| formula | symmetry | theory | result | measured |
|---|---|---|---|---|
| YbTa2O6 | No. 62 | HSE06 hybrid DFT | computed Eg^dir 0.94 eV | - |
| Ba3O2(AsO4) | No. 36 | r2SCAN meta-GGA | computed Eg^dir 0.61 eV | - |
| Zr3SnO8 | No. 121 | r2SCAN meta-GGA | computed Eg^dir 4.54 eV; computed energy gap including spin-orbit interaction 4.46 eV | - |
| indium monosulfide | No. 194 | r2SCAN+rVV10 | computed Eg^dir 1.25 eV | InS (Pnnm): smallest direct gap = 2.45 eV (single crystal, 290 K, electroreflectance) |
| LiHgVO4 | P-421m | HSE06 hybrid DFT | computed Eg^dir 4.02 eV; computed energy gap including spin-orbit interaction 3.86 eV; computed minimum vertical band gap in the presence of SOC 3.96 eV | - |
| copper(I) oxide | No. 74 | HSE06 hybrid DFT | computed Eg^dir 1.17 eV; computed energy gap including spin-orbit interaction 0.80 eV; computed minimum vertical band gap in the presence of SOC 1.09 eV | Cu2O (Pn-3m): band gap = 2.1 eV (298 K); Cu2O (cuprite, Pn-3m): band gap = 2.2 eV |
| Li3CuNi2O6 | No. 12 | HSE06 hybrid DFT | computed Eg^dir 2.35 eV | - |
| CuFeRhO4 | No. 20 | HSE06 hybrid DFT | computed Eg^dir 2.10 eV | - |
| C4H8BF4LiO | P21/c | r2SCAN+rVV10 | computed Eg^dir 6.28 eV | - |
| LiCu2O2 | Pnma | HSE06 hybrid DFT | computed Eg^dir 2.56 eV | - |
| AgCrTe2 | No. 160 | HSE06 hybrid DFT | computed Eg^dir 1.17 eV | - |
| MgHgZn2Se4 | No. 82 | r2SCAN meta-GGA | computed Eg^dir 1.38 eV | - |
| Cs3Cr2Cl9 | No. 194 | HSE06 hybrid DFT | computed Eg^dir 4.09 eV | - |
| RbCrMo2O8 | No. 147 | HSE06 hybrid DFT | computed Eg^dir 4.47 eV | - |
| high-temperature germanium(IV) sulfide | - | r2SCAN+rVV10 | computed Eg^dir 2.72 eV | - |
| LaAlN2 | No. 33 | HSE06 hybrid DFT | computed Eg^dir 2.97 eV; computed energy gap including spin-orbit interaction 2.87 eV | - |
| LaCoN3 | No. 2 | HSE06 hybrid DFT | computed Eg^dir 1.19 eV; computed energy gap including spin-orbit interaction 0.93 eV; computed minimum vertical band gap in the presence of SOC 1.18 eV | - |
| NaLiCd2F6 | No. 146 | HSE06 hybrid DFT | computed Eg^dir 5.76 eV; computed energy gap including spin-orbit interaction 5.74 eV | - |
| Ca12Be17O29 | No. 216 | HSE06 hybrid DFT | computed Eg^dir 5.05 eV | - |
| barium zinc tungstate | No. 225 | HSE06+D3 | computed Eg^dir 4.70 eV | - |
| AuI5 | No. 15 | r2SCAN+rVV10 | computed Eg^dir 0.82 eV; computed energy gap including spin-orbit interaction 0.49 eV | - |
| Li6WN4 | P42/nmc | r2SCAN meta-GGA | computed Eg^dir 3.61 eV; computed energy gap including spin-orbit interaction 3.56 eV | - |
| BaCuBr3 | No. 14 | HSE06 hybrid DFT | computed Eg^dir 4.13 eV; computed energy gap including spin-orbit interaction 4.12 eV | - |
| SrLa5F17 | Cm | HSE06 hybrid DFT | computed Eg^dir 8.88 eV; computed energy gap including spin-orbit interaction 8.80 eV | - |
| SrCr6S8 | No. 148 | HSE06 hybrid DFT | computed Eg^dir 0.72 eV | - |
| K2Co3(SO4)3(OH)2·2H2O | No. 36 | r2SCAN+U | computed Eg^dir 3.65 eV | - |
| K2GaF5 | No. 12 | HSE06 hybrid DFT | computed Eg^dir 8.34 eV; computed energy gap including spin-orbit interaction 8.33 eV | - |
| Tl3Sr2US6 | No. 12 | HSE06 hybrid DFT | computed Eg^dir 2.46 eV | - |
| TlLa2NpO8 | No. 10 | r2SCAN meta-GGA | computed Eg^dir 1.46 eV; computed energy gap including spin-orbit interaction 1.05 eV | - |
| rock-salt YN | Fm-3m | BEEF-vdW | computed Eg^dir 0.70 eV | smallest direct gap = 1.45 eV (powder, optical absorption edge) |
| HgCrF5 | C2/c | HSE06 hybrid DFT | computed Eg^dir 3.95 eV; computed energy gap including spin-orbit interaction 3.91 eV | - |
| Na3Ca2Cl7 | No. 36 | HSE06 hybrid DFT | computed Eg^dir 6.62 eV | - |